According to DFT-LDA, MgZnSe2 in P3m1 (-0.5% biaxial strain in the (0001) plane) has a volume of 23.4 Å³/atom.
At the r2SCANh level, Li3B13N14 in P2_1, #4 shows an energy of formation of -1.28 eV/atom.
At the DFT (r2SCAN) level, LaAsO4 in I4_1/amd, #141 shows a net moment of 0.00 μB/atom.
At the DFT (r2SCAN) level, LaNiCu4 in Cmmm shows a net moment of 0.00 μB/atom.
According to DFT (PBEsol), TaMo in Pm-3m, #221 has an electron-phonon coupling constant λ of 0.255 and an electrons' mean free path at 300 K of 17.02 nm.
According to DFT (r2SCAN), AgTiO(AsO4) in Pna21 has a theoretical Kane energy of the transition across the least direct gap of 0.02 eV.
At the r2SCAN+D4 level, YCI in C2/m, #12 shows a density of 5.07 g/cm³, an energy above competing phases of -20 meV/atom and a states at Fermi level of 0.34 per eV per atom.
According to DFT (PBEsol), LiCaAl2Si2 in P63/mmc has a net moment of 0.00 μB/atom.
At the hybrid DFT (HSE06) level, Li3TaO4 in Pmn21 shows a volume of 11.3 Å³/atom. In the lab, Li3TaO4 (C2/c) shows a volume of 9.39 Å³/atom (diffraction).
According to AM05, TaMo3 in Cmmm, #65 has a volume of 15.8 Å³/atom.
According to LAK, Al3PAsSb in P3m1 has a mean electron mass of 0.37 m_e.
At the DFT (PBEsol) level, Ca2Pd3Ga in R-3m, #166 shows a phonon-limited resistivity at 300 K of 14.0 μΩ cm.
According to DFT (r2SCAN), Ac12Ni2Sn3 in I4/mmm, #139 has a density of 8.48 g/cm³, an energy above competing phases of 105 meV/atom, a cohesive energy of 3.92 eV/atom and a states at Fermi level of 0.94 per eV per atom.
At the hybrid DFT (HSE06) level, Ga2AlN3 in I-4m2, #119 (+1% biaxial strain in the (001) plane, other dimensions held) shows a theoretical smallest direct gap of 3.623 eV. Experiment gives Ga2AlN3 (alloy, P63mc) a band gap of 4.09 eV (film, photoluminescence peak).
According to DFT (PBE), Ni3Pd in P6_3/mmc, #194 has a net moment of 0.58 μB/atom. In the lab, Ni0.75Pd0.25 (alloy, Fm-3m) shows a saturation moment per atom of 0.59 μB.
At the DFT (r2SCAN) level, Ho4In2O9 in C2/m, #12 shows an energy of formation of -3.22 eV/atom.
At the r2SCAN+U level, BaSr3Co4O12 in P-1 shows a density of 5.87 g/cm³, an energy above competing phases of 77 meV/atom and a states at Fermi level of 0.29 per eV per atom.
At the revTPSS level, ZnO shows a volume of 12.0 Å³/atom. Measurements on ZnO (P63mc) find a volume of 11.90 Å³/atom (293 K, diffraction).
According to SCAN, perovskite KMgH3 has a lowest optical phonon at the zone centre (negative if imaginary) of 184.0 cm⁻¹.
According to B3PW91, alpha-GeTe has a theoretical band gap of 1.22 eV. Experiment gives GeTe (R3m) an optical gap of 0.5 eV.
At the DFT (PBEsol) level, filled skutterudite ThPt4Ge12 shows a mean linear thermal expansion at 300 K in the full quasi-harmonic approximation by PBEsol of 10.3 10⁻⁶/K and a share of the other modes' expansion at 300 K that stiffening modes cancel, by PBEsol of 0.0 %.
According to hybrid DFT (HSE06), Mg2BeN2 in Ibam, #72 has a theoretical least direct gap of 4.52 eV, a density of 3.13 g/cm³ and an energy above competing phases of 160 meV/atom.
At the DFT (PBEsol) level, rock-salt NbC in Fm-3m, #225 shows a volume of 11.0 Å³/atom. In the lab, it shows a volume of 11.16 Å³/atom (diffraction).
At the PET-OMat-S (machine-learned potential) level, cubic perovskite KTaO3 shows a mean lattice thermal conductivity at 300 K of 9.949 W/(m K) and a mean lattice thermal conductivity at 300 K with a single isotope of each element of 9.999 W/(m K). In the lab, it shows a thermal conductivity of 13.1 W/(m K) (300 K).